Calculated properties

- NaZn2GaS4 (space group I-42m): r2SCAN meta-GGA formation energy relative to the convex hull 48 meV per atom, crystal binding energy relative to isolated atoms 3.34 eV atom⁻¹, density ρ 3.44 g/cc
- Ge2ON2 (space group Cmc21), (110) surface: r2SCAN meta-GGA surface energy σ 1.50 J/m2
- C2HgN2 (space group I-42d), at 0.5 gigapascals: DFT-LDA mean atomic volume 18.3 Å3/atom; vs lab value: C2HgN2 (I-42d) at ambient pressure: volume 20.90 Å³/atom (diffraction)
- Heusler Mn2VAl: vdW-DF3-opt2 mean atomic volume 12.0 Å3/atom